SrGa2O4 (P21/c), interstitial Ga, in the growth that favours it most; r2SCAN with HSE06 band edges (remark: further charges may be stable); formation energy at the VBM for charge state +3 -7.63 eV; formation energy at the VBM for charge state +2 -4.29 eV; formation energy at the VBM for charge state +1 -1.76 eV
a-La0.3Zr0.27Ta0.25Al0.18O1.89; r2SCAN+rVV10 (remark: a learned potential made the glass); mass density 6.078 g/cm³; Young modulus 96.117 GPa; average cation coordination number 6.062; average nearest-neighbor bond length 2.181 Å; formation energy -3.477 eV per atom
Sr3CdO4 (Cmmm); r2SCAN; electron DOS mass mde 0.33 m0; effective density of states at the conduction band edge at 300 K 4.8e+18 cm⁻³; spacing of the two lowest CBs 1.63 eV; hole effective mass mh* 1.5 m0; valence-band density-of-states effective mass 5.5 m0; Nv at 300 K 3.2e+20 cm⁻³
Pt3Ag2 (P-3m1); r2SCAN; imaginary part of the dielectric constant due to interband transitions at 0.5 eV 59; imaginary part of the dielectric constant due to interband transitions at 0.75 eV 70; imaginary part of the dielectric constant due to interband transitions at 1 eV 37; imaginary part of the dielectric constant due to interband transitions at 1.25 eV 26; imaginary part of the dielectric constant due to interband transitions at 1.5 eV 22; imaginary part of the dielectric constant due to interband transitions at 2 eV 14
Sr2V0.5Cr0.5O4 (I4/mmm), random solid solution; r2SCAN+U; average magnitude of the local Cr spin moment (atomic spheres) 2.18 μB; average magnitude of the local V spin moment (atomic spheres) 0.16 μB
cadmium metavanadate (Pbcn); r2SCAN; per-atom electron population of the occupied Cd(4d) states 9.9; mean energy of the filled cadmium 4d states measured from the valence band edge -6.15 eV; per-atom electron population of the occupied V(3d) states 2.9; mean energy of the filled vanadium 3d states measured from the valence band edge -3.21 eV; per-atom electron population of the occupied O(2p) states 4.8; mean energy of the filled oxygen 2p states measured from the valence band edge -2.31 eV
ZnFeSiO4·H2O (Cc); r2SCAN+U; hole effective mass along the c axis 7.2 m0
Mg2Cd5Te7 (R3m), +2.25% biaxial (0001) strain at constant perpendicular cell length; r2SCAN; theoretical bandgap 1.3 eV
tetragonal rutile vanadium dioxide; r2SCAN+U; G-modulus 130 GPa; Young modulus 336 GPa; Poisson's coefficient ν 0.29; ρ 4.67 g/cm³; bulk modulus B 263 GPa; universal anisotropy factor AU 1.1; vs experiment: density 4.65 g/cm³ (tetragonal, theoretical density); VO2 (monoclinic M1, P21/c): bulk modulus 213 GPa (300 K, high-pressure powder XRD)
Fe7Si4O16 (P2_1/c); r2SCAN+U; largest atom-resolved magnetic moment 3.99 μB; net magnetization 0.00 T; ferromagnetic stabilization energy relative to the lowest competing magnetic order -37 meV per magnetic atom
Sc2CoAl8 (P4/mmm); r2SCAN; G-modulus 79.9 GPa; Young modulus 190 GPa; Poisson's coefficient ν 0.19; ρ 3.37 g/cm³; bulk modulus B 103 GPa; universal anisotropy factor AU 0.01
Co(O2)F4 (P-1); r2SCAN+U+rVV10; plasma frequency 1.30 eV; √⟨v_F²⟩ 2.11 ×10⁵ m/s; product of resistivity and mean free path 67.8 ×10⁻¹⁶ Ω m²; ħω_p,min 0.25 eV; ωp,max 2.16 eV; ρ × λ (best axis) 24.7 ×10⁻¹⁶ Ω m²
a-Te0.55Sb0.32Si0.13; r2SCAN+rVV10 (remark: a learned potential made the glass); harmonic cV at 500 K 0.218 J/(g K); harmonic cV at 600 K 0.219 J/(g K)
Sc4TiAl5 (P4/mmm); r2SCAN; G-modulus 45.0 GPa; Young modulus 115 GPa; Poisson's coefficient ν 0.28; ρ 3.25 g/cm³; bulk modulus B 86.0 GPa; universal anisotropy factor AU 8.6
KCoPO4·H2O (Pc); r2SCAN+U; electric field gradient Vzz at K -1.49 ×10²¹ V/m²; EFG asymmetry parameter η at the K site 0.26; magnitude of the K quadrupole coupling constant 2.18 MHz; highest K NQR frequency 1.10 MHz; electric field gradient Vzz at Co 9.13 ×10²¹ V/m²; EFG asymmetry parameter η at the Co site 0.67
amorphous Fe0.64B0.29Sc0.07 alloy; r2SCAN (remark: a learned potential made the glass); mass density 6.58 g/cm³
Y5ScN6 (C2/m), at T = 600 K; r2SCAN; ω at 50% κph accumulation 89 cm⁻¹; ω at 90% κph accumulation 283 cm⁻¹
antifluorite potassium oxide (Fm-3m); r2SCAN; a 6.379 Å; vs experiment: a = 6.436 Å (anti-fluorite, 298 K)
β-TiFeH (Pmma); r2SCAN; Ti 3d PDOS at EF (states/eV/Ti atom) 0.53; Fe 3d PDOS at EF (states/eV/Fe atom) 0.48; H 1s PDOS at EF (states/eV/H atom) 0.021
MgHf3 (I4/mmm); r2SCAN; Hf 5d PDOS at EF (states/eV/Hf atom) 0.61
Ca4InSnN2 (Amm2); r2SCAN; optical absorption per unit volume of a small spherical particle in water between 400 and 700 nm 22 μm²/μm³; optical absorption per unit volume of a small spherical particle in water between 700 and 1350 nm 3.9 μm²/μm³
magnesium chloride diammoniate (Imma); r2SCAN+rVV10; electron effective mass along c 0.41 m0; electron effective mass along b 0.42 m0; electron effective mass along [100] 0.43 m0
InAsS4 (I-4); DD-RSH-CAM; theoretical min. direct gap 3.983 eV
CsTl2SF (P2_1/m); r2SCAN+rVV10; magnitude of the S quadrupole coupling constant 4.93 MHz; highest S NQR frequency 2.61 MHz; electric field gradient Vzz at F 4.29 ×10²¹ V/m²; EFG asymmetry parameter η at the F site 0.08